{"formula": "Sr2Ca4SeTe5", "sg": "C2/m", "case": "-2% uniaxial strain along [010]", "xc": "PBEsol", "volume [Å³ per atom]": 32}
{"formula": "Al₂AuZr", "sg": "P4/mmm, tetragonal", "case": "Zn on the Al site (Zn(Al)), 1 in 16", "xc": "vdW-DF2", "density of states within about 0.4 eV of the Fermi level [states/eV per atom]": 0.456}
{"formula": "Zn₂CuCa₂AsP₂", "sg": "P6₃mc, hexagonal", "case": "wavelength: 248", "xc": "HSE06 with independent particles", "absorption coefficient at 248 nm on HSE06's bands [per μm]": 116.18, "electronic permittivity by independent particles on HSE06's bands": 9.25}
{"formula": "Cu₃Pt₄Sb", "sg": "I4/mmm, tetragonal", "xc": "r²SCAN", "energy of formation [eV per atom]": -0.2}
{"formula": "MoSi₂N₄/HfNCl van der Waals heterostructure", "xc": "r2SCAN+rVV10", "binding energy [meV/Å²]": 17.48, "spacing [Å]": 3.251, "interface dipole [eV]": 0.057}
{"formula": "TiKS₂", "sg": "R3m, rhombohedral", "case": "neutral vacancy on the Ti sublattice (V(Ti)), 28-atom cell, from the pure elements", "xc": "PBEsol", "defect formation energy [eV]": 3.3}
{"formula": "ilmenite-type BiNaO₃", "case": "on the r2SCAN structure", "experimental value": "optical gap 2.6 eV (at an unstated temperature)", "xc": "HSE06", "computed band gap [eV]": 2.6}
{"formula": "CrCs₂H₄F₁₀", "sg": "P2₁/c, monoclinic", "xc": "r2SCAN+U", "bulk modulus [GPa]": 17}
{"formula": "TiK₈As₄", "sg": "Fd3̄m, cubic", "xc": "r2SCAN+rVV10", "volume [Å³ per atom]": 34}
{"formula": "Ag₂PtY₈", "sg": "C2/m, monoclinic", "xc": "r²SCAN", "field gradient Vzz (Ag) [×10²¹ V/m²]": -10.3, "field gradient's asymmetry (Ag)": 0.59}
{"formula": "CoAg₂CaF₆", "sg": "P2₁/c, monoclinic", "xc": "r2SCAN+U", "mean spins with what they induce (Co) [μB]": 3}
{"formula": "RaGeO3", "sg": "P212121", "xc": "r²SCAN", "energy above hull [meV/atom]": 5, "cohesive energy [eV/atom]": 5.20, "density [g/cm³]": 6.34, "formation energy with spin-orbit coupling [eV/atom]": -2.430}
{"formula": "1T-SnSe2", "sg": "P-3m1", "case": "Sb on Sn's site", "xc": "r2SCAN+rVV10 with HSE06 band edges", "emission width at 300 K (hole capture at charge 0) [eV]": 0.25}
{"formula": "ordered Mg₀.₅Zn₀.₅O", "sg": "Pna2₁, orthorhombic", "experimental value": "Mg0.5Zn0.5O (alloy, P63mc): band gap 4.5 eV (film)", "xc": "PBEsol", "computed smallest direct gap [eV]": 2.063}
{"formula": "Rb₄HCl₂Br", "sg": "P2/m, monoclinic", "xc": "PET-OMAD-S+D3(BJ) (machine-learned potential)", "remark": "without LO-TO splitting", "top optical phonon [cm⁻¹]": 486}
{"formula": "Al₁₆Rh₇Ti₆", "sg": "Fm3̄m, cubic", "xc": "r²SCAN", "site moments (Ti) [μB]": 0.08}